Calculated properties

compound; symmetry; case; measured; functional; remark; result
RuMn4B2P; I4/mcm, tetragonal; -; -; r2SCAN meta-GGA; -; "density 7.26 g/cm^3; energy relative to competing phases 62 meV/atom; cohesion energy 4.80 eV atom⁻¹; Fermi-level density of states 0.33 per eV per atom"
FeB-type LaSi; Pnma, orthorhombic; -; volume 25.16 Å³/atom (diffraction); r2SCAN meta-GGA; -; average volume per atom 26 Å3/atom
IrV6Si; Pm-3, cubic; -; -; r2SCAN meta-GGA; -; magnetization M 0.0 μB per atom
brannerite-type Ti2ThO6; -; -; -; HSE06 hybrid DFT; -; computed smallest direct gap 4.95 eV
VCrCoO5; C2/c, monoclinic; -; -; r2SCAN+U; -; "density 4.25 g/cm^3; energy relative to competing phases 47 meV/atom"
NaSrAs; P-62m; -; -; DFT-LDA; doubtful: it includes the strain energy of another functional's geometry; heat of formation -0.9 eV atom⁻¹
Co2CaSbO6; R3, rhombohedral; -; -; r2SCAN meta-GGA; -; "largest local moment 2.52 Bohr magnetons; saturation magnetic polarisation J_s 0.31 T; energetic preference for ferromagnetism over the lowest-lying alternative ordering 3 meV per magnetic atom"
CoLiSe2; R-3m, rhombohedral; -; -; GGA-PBEsol; -; "density 5.676 g/cm^3; average nearest-neighbor distance 2.465 Å; a-axis length 3.548 Å; c-axis lattice parameter 18.02 Å; average nearest-neighbor distance at the 6-coordinate Se site 2.551 Å"
Pt2TlSe3; P-3m1, trigonal; -; -; HSE06 hybrid DFT; -; computed E_gap 0.5 eV
TlPb6S7; R-3; -; -; r2SCAN meta-GGA; -; computed E_gap 0.0 eV
BiCdNa2; Fm-3m, cubic; -; -; r2SCAN, for the best-conducting or the mean polarisation; -; photon energy at which the imaginary part of the interband dielectric function reaches 1 (highest-conductivity polarization or polarization average) 0.61 eV
NaLi2Cu3Te3; Imm2; -; -; HSE06 hybrid DFT; -; average volume per atom 20 Å3/atom
Al2Gd2CaO7; I4/mmm, tetragonal; -; -; DFT-LDA; -; "TD-DFT optical penetration depth δ_p at λ = 30.4 nm 12.9 nm; TD-DFT optical penetration depth δ_p at λ = 58.4 nm 8.7 nm; reflectance at a wavelength of 30.4 nm from time-dependent density functional theory 2.96 %; reflectance at a wavelength of 58.4 nm from time-dependent density functional theory 8.0 %"
Cs3BiO4; P-421c; -; -; GGA-PBE; -; "density 4.98 g/cm^3; energy relative to competing phases 16 meV/atom; cohesion energy 3.37 eV atom⁻¹"
Be2ZnN2; I-4m2, tetragonal; -; -; HSE06 hybrid DFT; -; heat of formation -0.7 eV atom⁻¹
CoBaF4; Cmc21, orthorhombic; -; -; PBE0; -; E_g (PBE0) 5.96 eV
In5NaSe4S4; F-43m, cubic; -; -; r2SCAN+rVV10; -; "density 4.90 g/cm^3; cohesion energy 3.50 eV atom⁻¹"
ScAu2; I4/mmm; -; formation enthalpy -250.2 kJ/mol (high-temperature direct synthesis calorimetry); DFT-LDA; -; heat of formation -0.9 eV atom⁻¹
ordered Sc0.5Al0.5N; P3m1, trigonal; -; -; HSE06 hybrid DFT; -; computed E_gap 4.6 eV
AlRe2; I4/mmm, tetragonal; -; -; r2SCAN meta-GGA; -; "density 15.57 g/cm^3; cohesion energy 6.53 eV atom⁻¹; Fermi-level density of states 0.46 per eV per atom"
CaGeP2S6; Pc, monoclinic; -; -; r2SCAN meta-GGA; -; magnetization M 0.0 μB per atom
ZrNiS2; C2/m, monoclinic; -; -; r2SCAN+rVV10; -; heat of formation -1.3 eV atom⁻¹
chalcopyrite AlAgTe2; -; -; volume 29.31 Å³/atom (diffraction); r2SCAN meta-GGA; -; average volume per atom 31 Å3/atom
Zr3CN2; I4/mmm; -; -; r2SCAN meta-GGA; -; "N(E) within ~0.2 eV of E_F 0.261 states/eV per atom; Hill-averaged shear modulus G_H 175.5 GPa; E_Hill 427.3 GPa; C11 481.6 GPa; C12 167.3 GPa; C13 115.0 GPa"
BeP2O6; C2; -; -; r2SCAN meta-GGA; -; "density 1.86 g/cm^3; energy relative to competing phases 46 meV/atom; cohesion energy 5.53 eV atom⁻¹"
Sr point defect in the Al12Ga24N36 host; -; -; -; VASP (HSE06 on PBE+U geometries); -; "trap energy measured from the top of the valence band 1.232 eV; DLTS peak temperature T_m 650 K; energy of the luminescence band 2.23 eV; radiative electron-capture coefficient C_n 0.0844 10⁻¹³ cm³/s"
HgO; C2/c, monoclinic; -; HgO (montroydite, Pnma): density 11.1 g/cm³; rev-vdW-DF2; -; "density 10.58 g/cm^3; energy relative to competing phases -360 meV/atom"
rock-salt SrS; -; (001) plane strained biaxially by -1.5%; -; GGA-PBEsol; -; "ν (Hill average) 0.246; polycrystalline longitudinal sound velocity 5.302 km/s; transverse acoustic velocity v_T in polycrystalline form 3.078 km/s; θ_D from elastic constants 343.7 K"
LuBaLiF6; P312, trigonal; -; -; r2SCAN meta-GGA; -; "density 4.89 g/cm^3; energy relative to competing phases 97 meV/atom; cohesion energy 5.45 eV atom⁻¹"
RuTiCN; P3m1, trigonal; -; -; GGA-PBEsol; -; "density 7.405 g/cm^3; average nearest-neighbor distance 2.023 Å; a-axis length 2.856 Å; c-axis lattice parameter 5.555 Å; average nearest-neighbor distance at the 6-coordinate Ru site 2.181 Å"
LiNbO3-type TaLiO3; -; +1.6% [0001] uniaxial strain, lateral dimensions fixed; unstrained TaLiO3 (R3c): band gap 4.7 eV; GGA-PBE; -; computed E_gap 3.8 eV
B2 YMg; -; uniaxial [110] strain of +1.6%; -; MEAM (force field); -; lowest Γ-point phonon frequency excluding acoustic modes (imaginary reported as negative) 150.8 cm⁻¹